DFT (r2SCAN) predicts that the (210) face of ordered In₀.₅Al₀.₅N in Pna2₁ has a surface energy σ of 1.90 J/m².
r2SCAN+rVV10 gives La₆Sb₂SnTe₃ in C2/m a tin electric field gradient (Vzz) of 1.31 ×10²¹ V/m², a tin electric field gradient (EFG) asymmetry parameter of 0.69, an antimony electric field gradient (Vzz) of 1.82 ×10²¹ V/m², an antimony electric field gradient (EFG) asymmetry parameter of 0.32, an abs(CQ) for Sb of 24.0 MHz and a highest ν_NQR(Sb) of 7.05 MHz.
DFT (r2SCAN) gives Hf₄PdZr in P4/mmm a DOS at EF of 0.92 per eV per atom.
DFT (r2SCAN) predicts that Ag₄Sr₃Zn₂ in C2/m has an absorptive part of the interband relative permittivity at 0.5 eV of 77, an absorptive part of the interband relative permittivity at 0.75 eV of 28, an absorptive part of the interband relative permittivity at 1 eV of 18, an absorptive part of the interband relative permittivity at 1.25 eV of 16, an absorptive part of the interband relative permittivity at 1.5 eV of 15 and an absorptive part of the interband relative permittivity at 2 eV of 9.6.
r2SCAN+U+rVV10 gives Cr₂MnO₈ in P-3 (at 300 K) a median heat-carrier MFP of 29 nm, a thermal-conductivity-weighted median phonon group velocity of 2.9 km s⁻¹ and a τ_median of heat-conducting phonons of 8.9 ps.
r2SCAN+rVV10 predicts that the (010) face of olivine-type Ca₂Se₄Si has a surface energy σ of 0.69 J/m².
vdW-DF2 gives beta-Br₂Sr a cell volume per atom of 35.9 Å^3/atom. In experiments on Br2Sr (P4/n), the volume is 32.08 Å³/atom (diffraction).
DFT (r2SCAN) predicts that GeHgRb₂Se₄ in I-4 has an average high-frequency dielectric constant of 5.521 and a mean long-wavelength refractive index of 2.350.
hybrid DFT (HSE06) predicts that InLa₂Te in Cmcm has a computed energy band gap of 0.00 eV.
r2SCAN+rVV10 predicts that P63/mmc Ti(10-10) on I4/mmm Ba3In2O6(001) (remark: this method failed a lab check: work of separation) has an interface separation energy of 2.91 J/m².
DFT (r2SCAN) gives TcZn₂Zr₃ in P4/mmm a Zr 4d orbital occupancy per atom of 3.3, an EF-referenced center of mass of the occupied Zr 4d partial DOS of -1.84 eV, a Tc 4d orbital occupancy per atom of 6.3, an EF-referenced center of mass of the occupied Tc 4d partial DOS of -2.00 eV, a Zn 3d orbital occupancy per atom of 9.9 and an EF-referenced center of mass of the occupied Zn 3d partial DOS of -7.18 eV.
r2SCAN+U predicts that Fe₂O₅Pd in C2/c (at 600 K) has an a-axis κph within one 100 nm crystallite of 3.3 W/(m·K), a lattice thermal conductivity κL of an individual 100 nm crystallite along the b axis of 3.9 W/(m·K) and a lattice thermal conductivity along the c axis within a single 100 nm grain of 4.1 W/(m·K).
r2SCAN+rVV10 gives C₁₅H₁₅IN₂O₄ in Cc an iodine electric field gradient (Vzz) of 108 ×10²¹ V/m², an iodine electric field gradient (EFG) asymmetry parameter of 0.05, an abs(CQ) for I of 1797 MHz and a highest ν_NQR(I) of 539 MHz.
r2SCAN+SOC predicts that AlTaW₆ in R-3m has a density of states within about 0.2 eV of the Fermi energy of 0.531 states/eV per atom.
r2SCAN+rVV10 predicts that Br₆Cu₂Te in R-3 has an elastic constant C15 of 1.9 GPa.
DFT (r2SCAN) predicts that CrRh2O6 in P-31m has a L* (CIELAB colour) of 61, a CIELAB a* of -4, a yellowness (b*) of 0.00 and a CIELAB chroma C* of 4.
DFT (r2SCAN) predicts that GeMg₂O₄ in Fd-3m has a cell volume per atom of 10.0 Å^3/atom. Measurements on it find a volume of 10.01 Å³/atom (diffraction).
DFT (r2SCAN) predicts that K₂O₆Sr₂U in C2/m has an E_f of -2.89 eV per atom.
DFT (r2SCAN) predicts that IrRu₃V₂ in P2/m has a vanadium electric field gradient (Vzz) of 1.45 ×10²¹ V/m², an abs(CQ) for V of 1.82 MHz and a highest ν_NQR(V) of 0.390 MHz.
r2SCAN + SOC predicts that holes in F₆PtZn in R-3 (remark: The holes are so heavy that they may hop rather than move in bands, which the calculation assumes) has an absolute Seebeck coefficient S(T = 300 K) at doping level N = 1e+18 cm⁻³ of 850 μV/K, an absolute Seebeck coefficient S(T = 300 K) at doping level N = 1e+19 cm⁻³ of 652 μV/K, an absolute Seebeck coefficient S(T = 300 K) at doping level N = 1e+20 cm⁻³ of 453 μV/K and an absolute Seebeck coefficient S(T = 300 K) at doping level N = 1e+21 cm⁻³ of 253 μV/K.
r2SCAN+rVV10 gives PbCl2-type BaBrCl in Pnma (at 300 K) an ω at 50% κph accumulation (100 nm grains) of 32 1/cm and an ω at 90% κph accumulation (100 nm grains) of 93 1/cm.
DFT (r2SCAN) predicts that ordered Mg₂In₀.₅Ga₀.₅NbN₄ in Pm has a direction-averaged hole mass mh (harmonic mean) of 1.837 m0.
DFT (r2SCAN) gives 12H-Ba₆Na₂O₁₇Ru₂V₂ a hole effective mass in the ab plane of 8.5 m0.
diffusion Monte Carlo on cohesion (with LDA's fixed nodes, against r2SCAN+rVV10) predicts that BaCsF₃ in R3c has a diffusion Monte Carlo correction to the cohesive energy of -0.13 eV per atom.
r2SCAN with HSE06 band edges gives a Sr_{Ba} center in Ba₂HN in R-3m an E(+3/+4) - E_VBM of 0.55 eV and an E_CBM - E(+3/+4) of 1.43 eV.
DFT (r2SCAN) gives BiO₉ScSn₂Sr₂ in Cmmm an electron band mass of 0.57 m0.
DFT (r2SCAN) predicts that YZrPSe in R3m has an E_f of -1.73 eV per atom.
CAM-B3LYP gives BeCdMgSSe₂ in Pmn2₁ (2 + 2 superlattice) a computed energy band gap of 5.57 eV.
DFT (r2SCAN) predicts that B₂CGdNi₂ in I4/mmm has a K0 of 190 GPa.
DFT (r2SCAN) predicts that AgAu₂InMg₂Y₃ in Amm2 has a cell volume per atom of 22.8 Å^3/atom.
PET-OMAD-S (machine-learned potential) predicts that BeHMgSb in P3m1 has an E_f of -0.10 eV per atom.
hybrid DFT (HSE06) predicts that Zn7Sb2O12 in C2/c has a computed minimum direct band gap of 2.61 eV, a computed E_gap with SO coupling of 2.61 eV and a computed direct gap Eg,dir with spin-orbit coupling included of 2.61 eV.